Calculated properties

Q: What does HSE06 give for K3Cu2F7 (Immm)?
A: The calculated energy band gap is 3.46 eV.

Q: What does r2SCAN give for KSi2N3 (Cmc21)?
A: The average volume per atom is 11.2 Å³/atom.

Q: What does r2SCAN give for Zn<sub>3</sub>CdKP<sub>3</sub> (#160)?
A: The mass per unit volume is 4.32 g/cm^3, the decomposition energy ΔE<sub>d</sub> (compound minus competing phases) is 52 meV/atom and the cohesive energy is 2.39 eV/atom.

Task: estimate the PBEsol result for the Sn<sub>4</sub>Pt(001) surface (#68) (9.6 Å film).
Answer: mean nearest-neighbour distance 2.674 Å, height difference between the highest and lowest nuclei in the film 8.324 Å and smallest interatomic separation 2.628 Å

Task: estimate the r2SCAN result for Sn<sub>2</sub>Rh<sub>2</sub>La (#129).
Answer: G 32 GPa and Young's modulus of elasticity 88 GPa

Task: estimate the r²SCAN+U result for CsVO2 (Pnma).
Answer: calculated direct gap E<sub>g</sub>^dir 1.17 eV

Experiment gives unstrained CaFCl (P4/nmm) a volume of 17.23 Å³/atom (diffraction).
Q: What does optB88-vdW give for rorisite (CaFCl) (P4/nmm) (+1.5% biaxial strain in the (001) plane)?
A: The average volume per atom is 17.3 Å³/atom.

Task: estimate the r2SCAN result for Bi<sub>2</sub>Zn<sub>3</sub> (#206) (no spin).
Answer: mass per unit volume 7.50 g/cm^3, cohesive energy 1.61 eV/atom and density of states at the Fermi level 0.212 per eV per atom

Task: estimate the HSE06 result for Ac<sub>2</sub>SrS<sub>4</sub> (#122).
Answer: calculated direct gap E<sub>g</sub>^dir 3.46 eV

Experiment gives PbTe (Fm-3m) a bulk modulus of 41.1 GPa (single crystal, 303.2 K, from single-crystal elastic constants).
Task: estimate the PBEsol result for rocksalt lead telluride (#225).
Answer: bulk modulus B<sub>0</sub> 45 GPa

Experiment gives RuO2 (P42/mnm) at ambient pressure a plasma energy of 5.22 eV (Drude term of Drude-Lorentz fit, bulk) and a plasma energy of 3.16 eV (in the basal plane, reflectivity).
Task: estimate the r2SCAN result for ruthenium dioxide (RuO<sub>2</sub>) (#136) (at 6 GPa).
Answer: electronic density of states near the Fermi level (within about 0.2 eV) 0.465 states/eV per atom, direction-averaged ω<sub>p</sub> 3.506 eV, bare in-plane plasma frequency ω<sub>p</sub>,ab 3.575 eV, ω<sub>p</sub> ∥ c 3.362 eV, bulk resistivity × MFP, directional mean 13.79 10⁻¹⁶ Ω m² and basal-plane ρλ 13.33 10⁻¹⁶ Ω m²

Q: What does r²SCAN+rVV10 give for CaBF<sub>5</sub> (#15)?
A: The mass per unit volume is 2.39 g/cm^3 and the cohesive energy is 5.42 eV/atom.